First-principles data

[r²SCAN+rVV10] Bi7TiSb24S48 [Cm] (remark: the magnetic order is undecided): largest atomic moment = 0.87 μB, magnetisation = 0.01 T, lead of parallel spins over the best other order = 0.0 meV per magnetic atom
[DFT (PBEsol)] MgCdZn2Se4 [I-42m]: electron effective mass = 0.11 electron masses
[HSE06 hybrid DFT] CuZnSn2Sb4 [I-4], at a pressure of 4.5 GPa: volume = 28.4 Å³ per atom
[r2SCAN meta-GGA] LaRh2Al2 [P4/nmm]: plasma frequency = 3.75 eV, rms Fermi velocity = 4.79 ×10⁵ m/s, resistivity times mean free path = 17.3 ×10⁻¹⁶ Ω m², lowest plasma frequency = 2.94 eV, highest plasma frequency = 4.10 eV, resistivity times mean free path along best axis = 14.4 ×10⁻¹⁶ Ω m²
[r²SCAN+rVV10 shifted to the HSE06 gap] rhombohedral BiI3 [R-3]: refractive index at 589 nm (across c) = 2.97, refractive index at 589 nm (along c) = 2.88; vs experiment: refractive index = 2.48 (single crystal, in the basal plane), refractive index = 2.26 (single crystal, along c)
[r²SCAN+D4] B3GaAs4 [P3m1] (remark: doubtful: it includes the strain energy of another functional's geometry): formation energy = -0.02 eV per atom
[r²SCAN+U shifted to the HSE06 gap] U(PO4)(OH) [Cmce]: refractive index at long wavelengths = 1.77, electronic permittivity = 3.14, refractive index at 589 nm = 1.80, birefringence at long wavelengths = 0.059, birefringence at 589 nm = 0.063, Abbe number = 40
[r2SCAN meta-GGA] SrTa2H7(100) surface [I4_1md]: surface energy = 0.42 J/m²
[r²SCAN+rVV10] K2Na(CO3)(HCO3)·2H2O [Pnma]: mean on site force constant (K) = 45 N/m, mean on site force constant (Na) = 63 N/m, mean on site force constant (H) = 238 N/m, mean on site force constant (C) = 900 N/m, mean on site force constant (O) = 436 N/m
[r2SCAN meta-GGA] HfWSi [Pnma] (remark: metallic, and in good metals electrons carry most of the heat): bulk over shear modulus = 1.76, longitudinal sound speed = 5.30 km/s, transverse sound speed = 3.01 km/s, mean sound speed = 3.35 km/s, Debye temperature = 392 K, minimum lattice thermal conductivity = 0.98 W/(m K)
[r2SCAN meta-GGA] Co3Al9Si [P6_3/mmc]: shear modulus = 86.4 GPa, Young's modulus = 215 GPa, Poisson ratio = 0.24, density = 4.25 g/cm³, hydrostatic bulk modulus = 140 GPa, universal anisotropy index = 0.11
[r²SCAN+U] CoW3(PO4)6 [R3]: energy above hull = 17 meV/atom, density = 4.21 g/cm³
[r2SCAN meta-GGA] Gd5As2O10F [P1]: energy above hull = 0.0 meV/atom, cohesive energy = 6.22 eV/atom, density = 6.86 g/cm³
[rVV10] NbOIBr2 [C2]: lowest optical phonon at the zone centre (negative if imaginary) = 34.80 cm⁻¹
[r²SCAN+U] V2O5 [P4_122]: volume = 17.5 Å³ per atom; vs experiment: V2O5 (Pmmn): volume = 12.65 Å³/atom (diffraction)
[r2SCAN meta-GGA] Zn3Mo2O9 [P21/m]: hole mass (along b) = 1.2 m_e, hole mass (along a) = 3.5 m_e, hole mass (normal to the ab plane) = 25 m_e
[DFT (PBEsol)] TaPtIn [F-43m]: volume = 19.8 Å³ per atom
[G0W0+BSE] zinc-blende AlN: refractive index at 589 nm with excitons = 2.234; vs experiment: AlN (phase not stated): refractive index = 2.2 (single crystal, approximate, nearly constant over 400-600 nm)
[PET-OMat-S (machine-learned potential)] WSi2 [Pnma], under biaxial strain of +0.8% in the (001) plane: energy relative to the unstrained cell = 2.270 meV/atom, mean in-plane stress, positive in tension = 3.111 GPa
[r²SCAN+U] CuTi2O5 [C2/c]: density = 4.68 g/cm³, energy above competing phases = 57 meV/atom
[r2SCAN meta-GGA] NbFe [Pm-3m]: states at the Fermi level per eV per atom of its element (Nb 4d) = 0.83, states at the Fermi level per eV per atom of its element (Fe 3d) = 0.64
[r2SCAN meta-GGA] TiIr4Zn2In [P4/mmm]: shear modulus = 97.8 GPa, Young's modulus = 257 GPa, Poisson ratio = 0.31, density = 15.1 g/cm³, hydrostatic bulk modulus = 229 GPa, universal anisotropy index = 0.48
[r²SCAN+rVV10] CaZrBi [I4/mmm]: wavelength (dip in reflectance) = 580 nm, reflectance (dip in reflectance) = 32 %
[r2SCAN meta-GGA] Sc4Ni2Pt [R-3m]: states at Fermi level with spin-orbit coupling = 0.62 per eV per atom, cohesive energy with spin-orbit coupling = 4.96 eV/atom
[r2SCAN meta-GGA] Sr5Rh [Pnma]: site moments (Rh) = 0.03 μB
[HSEsol] K2CuAs [Cmcm]: formation energy = -0.42 eV per atom
[r²SCAN+rVV10] trigonal BiPO4 (10-10)/cubic AlAs (110) interface: shortest distance across = 1.77 Å
[DFT (PBEsol)] TaNb5Mo6 [C2/m]: density of states within about 0.4 eV of the Fermi level = 0.687 states/eV per atom
[DFT (PBEsol)] Na2ZnO2 [Ibam]: formation energy = -1.37 eV per atom; vs experiment: Na2ZnO2 (phase not stated): formation enthalpy = -188 kcal/mol (298 K)
[r2SCAN meta-GGA] Fr2ZnCdAs2 [P-6m2], superlattice, 1/1 stacking: elastic constant C44 = 11.63 GPa, Poisson's ratio (Hill average) = 0.259, longitudinal speed of sound in a polycrystal = 2.881 km/s, transverse speed of sound in a polycrystal = 1.644 km/s, elastic Debye temperature = 167.4 K
[r2SCAN meta-GGA] InSbO4 [Cmmm]: elastic constant (C11) = 458 GPa, elastic constant (C12) = 27.4 GPa, elastic constant (C13) = 160 GPa, elastic constant (C22) = 279 GPa, elastic constant (C23) = 115 GPa, elastic constant (C33) = 409 GPa
[TASK] CuSiSbS [R3m]: hole mass (harmonic mean over directions) = 0.336 m_e